Calculated properties

- PdSb2 (Pa-3): r2SCAN phonon-limited resistivity at 300 K 35 μΩ cm; vs lab value: resistivity 75.9 μΩ cm (pyrite-type cubic, single crystal, 300 K, four-probe resistivity)
- La2Au3GaAl4 (P-4m2): PBEsol + SOC phonon-limited resistivity at 300 K 23 μΩ cm
- Cu₃S₂ (R32, No. 155): PBEsol (remark: doubtful) phonon-limited resistivity at 300 K 147 μΩ cm
- YV2Ge2 (I4/mmm): PBEsol phonon-limited resistivity at 300 K 21 μΩ cm
- AgIn₂Zr (P4/mmm, No. 123): r2SCAN phonon-limited resistivity at 300 K 15 μΩ cm
- maldonite (Au₂Bi): r2SCAN phonon-limited resistivity at 300 K 65 μΩ cm
- CaCu (R-3m): PBEsol phonon-limited resistivity at 300 K 9 μΩ cm